Formula	Symmetry	Method	Result	observed
YMnGa4	Pmma	DFT (r2SCAN)	largest spin moment within a sphere 2.66 μB	-
monoclinic B2 Fe1 O6 Sr2	C2/m	r2SCAN+U	largest spin moment within a sphere 3.48 μB	-
U2Rh2Sn	P4/mbm	DFT (r2SCAN)	largest spin moment within a sphere 1.93 μB; best other order less best altermagnet -7.4 meV per magnetic atom	ordered moment 0.53 μB (for U, at 1.9 K, by neutron diffraction, on a single crystal)
TlMn(BO3)2	P-1	r2SCAN+U	largest spin moment within a sphere 3.39 μB	-
Ba2Cu2FeF12	P-1	r2SCAN+U	largest spin moment within a sphere 4.03 μB	-
Ra2AlCmO5	P21/m	DFT (r2SCAN)	largest spin moment within a sphere 6.28 μB	-
monoclinic TlSrMnCl$_5$ (thallium strontium manganese chloride)	C2/c	r2SCAN+U+rVV10	largest spin moment within a sphere 4.35 μB	-
tetragonal Fe-Ni-Zn compound FeNi$_3$Zn$_2$	P4/mmm	DFT (r2SCAN)	largest spin moment within a sphere 3.09 μB	-
tetragonal Ti-V-Cr compound TiVCr	I4mm	DFT (r2SCAN)	largest spin moment within a sphere 1.91 μB	-
monoclinic RbKFe$_2$Cl$_6$ (rubidium potassium iron chloride)	C2/c	r2SCAN+U+rVV10	largest spin moment within a sphere 3.48 μB; best other order less best altermagnet -0.5 meV per magnetic atom	-
orthorhombic CsCeMnSe$_3$ (cesium cerium manganese selenide)	Cmcm	r2SCAN+rVV10	largest spin moment within a sphere 4.17 μB; best other order less best altermagnet -12 meV per magnetic atom	-
monoclinic Na$_2$NpSnS$_4$ (sodium neptunium tin sulfide)	P2/m	DFT (r2SCAN)	largest spin moment within a sphere 3.00 μB	-
TcO2	P21/c	DFT (r2SCAN)	largest spin moment within a sphere 1.18 μB; best other order less best altermagnet -57 meV per magnetic atom	-
monoclinic Cl2 Mn4 O7 Si1 Te1	P2$_1$/m	r2SCAN+U+rVV10	largest spin moment within a sphere 4.24 μB; best other order less best altermagnet -2.4 meV per magnetic atom	-
triclinic SrCaCoO$_4$ (strontium calcium cobalt oxide)	P$\bar{1}$	r2SCAN+U	largest spin moment within a sphere 2.93 μB	-
rhombohedral Mn2 Nb1 O24 P6 Ti3	R3	r2SCAN+U	largest spin moment within a sphere 4.35 μB	-
cubic Mg-Co-Ir-Sn compound MgCoIrSn	F$\bar{4}$3m	DFT (r2SCAN)	largest spin moment within a sphere 1.45 μB	-
tetragonal RaMn$_2$P$_2$ (radium manganese phosphide)	I4/mmm	DFT (r2SCAN)	largest spin moment within a sphere 3.75 μB	-
tetragonal Mo1 O12 Sb4	I4/mmm	r2SCAN+U	largest spin moment within a sphere 1.33 μB	-
trigonal Cd$_2$MnI$_6$ (cadmium manganese iodide)	P$\bar{3}$1m	r2SCAN+U+rVV10	largest spin moment within a sphere 4.63 μB	-
cubic Sc-Co-Pd-Al compound ScCoPdAl	F$\bar{4}$3m	DFT (r2SCAN)	largest spin moment within a sphere 1.49 μB	-
rhombohedral Tl$_3$La$_3$NpS$_8$ (thallium lanthanum neptunium sulfide)	R$\bar{3}$m	r2SCAN+rVV10	largest spin moment within a sphere 2.94 μB	-
orthorhombic Y-Mn-Ir compound Y$_2$MnIr$_2$	Immm	DFT (r2SCAN)	largest spin moment within a sphere 3.87 μB	-
cubic Ta-Co-Ru-In compound TaCoRuIn	F$\bar{4}$3m	DFT (r2SCAN)	largest spin moment within a sphere 1.49 μB	-